NiLi2Br5 (Cm) (-1.6% biaxial strain parallel to (010)) was studied in PBEsol, where its cell parameter a equals 9.833 Å, its b equals 8.949 Å, its cell length c equals 5.174 Å, its density equals 4.049 g/cc, its mean distance to the closest neighbouring atom equals 2.437 Å and its minimum first-shell coordination distance d_min of Li equals 2.585 Å.
Mg2K3F7 (I4/mmm) (-2% biaxial strain parallel to (001)) was studied in r²SCAN, where its cell parameter a equals 3.881 Å, its cell length c equals 21.29 Å, its density equals 3.095 g/cc, its mean distance to the closest neighbouring atom equals 2.142 Å, its minimum first-shell coordination distance d_min of K equals 2.642 Å and its longest K–neighbour distance in the first coordination sphere equals 2.792 Å.
Mo2NbSi6 (C222) (-1% biaxial strain parallel to (001)) was studied in r²SCAN, where its cell parameter a equals 4.636 Å, its b equals 7.973 Å, its cell length c equals 6.566 Å, its density equals 6.203 g/cc, its mean distance to the closest neighbouring atom equals 2.546 Å and its minimum first-shell coordination distance d_min of Nb equals 2.586 Å.
Li substituting for Ga in HfMn4Ga (F-43m) (1 in 4) was studied in r²SCAN (remark: doubtful: the cells may be in different spin or electronic states, so their differences needn't come from the stated change), where its cell parameter a equals 7.172 Å, its average distance from the impurity site to the 16 nearest atoms equals 3.047 Å and its volume change per atom equals 17.41 %.
anatase HfO2 (I4_1/amd) (pressurized to 12 GPa) was studied in r²SCAN, where its cell parameter a equals 3.932 Å, its cell length c equals 10.15 Å, its density equals 8.909 g/cc, its mean distance to the closest neighbouring atom equals 2.017 Å, its minimum first-shell coordination distance d_min of Hf equals 2.017 Å and its longest Hf–neighbour distance in the first coordination sphere equals 2.088 Å. In the lab, HfO2 (phase not stated) at ambient pressure shows a density of 10.2 g/cm³.
T2-Al2MgC2 (P-3m1) was studied in r²SCAN, where its cell parameter a equals 3.369 Å, its cell length c equals 5.773 Å, its density equals 2.993 g/cc and its mean distance to the closest neighbouring atom equals 2.099 Å. Experimentally, Al2MgC2 (P-3m1) has a = 3.377, c = 5.807 Å (single crystal, single-crystal X-ray diffraction).
Within r²SCAN, V3CP (Cmcm) (+0.5% biaxial strain in the (001) plane) is found to have a cell parameter a of 3.126 Å, a b of 9.676 Å, a cell length c of 7.455 Å, a density of 5.767 g/cc, a mean distance to the closest neighbouring atom of 2.087 Å and a minimum first-shell coordination distance d_min of V of 1.968 Å.
Within optB86b-vdW, diaoyudaoite (Al11NaO17) is found to have a cell parameter a of 5.630 Å and a cell length c of 22.694 Å. As measured, it has a = 5.584, c = 22.45 Å (β-alumina).
argutite (GeO2) (-1% [110] uniaxial strain) was studied in r²SCAN, where its cell parameter a equals 4.386 Å, its cell length c equals 2.880 Å, its density equals 6.272 g/cc, its mean distance to the closest neighbouring atom equals 1.878 Å, its minimum first-shell coordination distance d_min of Ge equals 1.875 Å and its longest Ge–neighbour distance in the first coordination sphere equals 1.904 Å. Experimentally, unstrained GeO2 (rutile structure, P42/mnm) has a density of 6.279 g/cm³ (298 K). Experimentally, unstrained GeO2 (rutile, P42/mnm) has a = 4.394, c = 2.852 Å.
Within r²SCAN, FeBaSbO6 (P312) (ferromagnetically ordered) is found to have a cell parameter a of 5.133 Å, a cell length c of 5.773 Å, a density of 5.180 g/cc and a mean distance to the closest neighbouring atom of 1.969 Å.
Co substituting for Cu (5-fold site) in CaCu2As2 (Cmme) (1 in 12) was studied in r²SCAN, where its cell parameter a equals 5.910 Å, its b equals 5.906 Å, its cell length c equals 9.996 Å, its average distance from the impurity site to the 5 nearest atoms equals 2.322 Å and its volume change per atom equals -0.826 %.
Ga2In3N4As (R3m) (+1.5% [0001] uniaxial strain) was studied in r²SCAN, where its cell parameter a equals 3.534 Å, its cell length c equals 44.74 Å, its density equals 6.331 g/cc, its mean distance to the closest neighbouring atom equals 2.093 Å, its minimum first-shell coordination distance d_min of N equals 1.926 Å and its longest N–neighbour distance in the first coordination sphere equals 2.196 Å.
A substitutional scandium impurity at the calcium site (Sc_Ca) in scheelite WCaO4 (on 1 of 8 sublattice sites) was studied in r²SCAN, where its cell parameter a equals 5.195 Å, its cell length c equals 11.23 Å, its average distance from the impurity site to the 8 nearest atoms equals 2.272 Å and its volume change per atom equals -2.732 %.
Within r²SCAN, a substitutional germanium impurity at the gallium site (Ge_Ga) (site 3 of 6) in AlGa6N2P5 (Cm) (on 1 of 12 sublattice sites) is found to have a cell parameter a of 12.03 Å, a b of 3.700 Å, a cell length c of 10.98 Å, an average distance from the impurity site to the 4 nearest atoms of 2.328 Å and a volume change per atom of 0.431 %.
Y3RuNi2 (P4/mmm) was studied in r²SCAN, where its cell parameter a equals 3.378 Å, its cell length c equals 10.13 Å, its density equals 6.966 g/cc and its mean distance to the closest neighbouring atom equals 2.914 Å.
rock-salt BaO (Fm-3m) (at 8 GPa) was studied in r²SCAN, where its cell parameter a equals 5.386 Å, its density equals 6.517 g/cc, its mean distance to the closest neighbouring atom equals 2.693 Å, its minimum first-shell coordination distance d_min of Ba equals 2.693 Å, its longest Ba–neighbour distance in the first coordination sphere equals 2.693 Å and its dilatation ΔV/V equals -8.290 %. Measurements on BaO (NaCl type, Fm-3m) at ambient pressure find a = 5.54 Å. Measurements on BaO (halite, Fm-3m) at ambient pressure find a density of 6.09 g/cm³ (calculated from molar volume).
Within r²SCAN, GaPt6Ge (I-42m) (-0.8% biaxial strain parallel to (001)) is found to have a cell parameter a of 5.471 Å, a cell length c of 8.036 Å, a density of 18.13 g/cc, a mean distance to the closest neighbouring atom of 2.560 Å, a minimum first-shell coordination distance d_min of Ge of 2.492 Å and a longest Ge–neighbour distance in the first coordination sphere of 3.113 Å.
CdYCsSe3 (Cmcm) was studied in revTPSS, where its cell parameter a equals 4.262 Å, its b equals 16.173 Å and its cell length c equals 11.077 Å. When CdYCsSe3 (Cmcm) is measured, a = 4.239, b = 15.819, c = 11.064 Å (153 K, diffraction, on the paper's own axes).
ZnGeAs2 (P-4m2) was studied in r²SCAN, where its cell parameter a equals 3.981 Å and its cell length c equals 5.686 Å.
Within r²SCAN, Ga substituting for Zn in Cd2Zn2Se3Te (C2) (25% Ga) is found to have a cell parameter a of 13.41 Å, a b of 6.086 Å, a cell length c of 6.084 Å, an average distance from the impurity site to the 4 nearest atoms of 2.604 Å and a volume change per atom of 2.573 %.
Within MS2, B2 AgSc is found to have a cell parameter a of 3.404 Å. In the lab, it shows a = 3.412 Å (experimental lattice constant quoted from earlier work).
Ti2Si5C7 (R3m) was studied in r²SCAN, where its cell parameter a equals 3.141 Å, its cell length c equals 54.61 Å, its density equals 3.418 g/cc and its mean distance to the closest neighbouring atom equals 1.907 Å.
Zr3Ge (I-4) was studied in r²SCAN, where its cell parameter a equals 11.13 Å and its cell length c equals 5.468 Å.
InHf2C MAX phase (pressurized to 12 GPa) was studied in r²SCAN, where its cell parameter a equals 3.236 Å, its cell length c equals 14.41 Å, its density equals 12.29 g/cc, its mean distance to the closest neighbouring atom equals 2.429 Å, its minimum first-shell coordination distance d_min of Hf equals 2.228 Å and its longest Hf–neighbour distance in the first coordination sphere equals 2.228 Å. Experiment gives InHf2C (MAX phase, P63/mmc) at ambient pressure a = 3.3, c = 14.73 Å. Experiment gives InHf2C (P63/mmc) at ambient pressure a density of 11.57 g/cm³ (theoretical density from lattice parameters).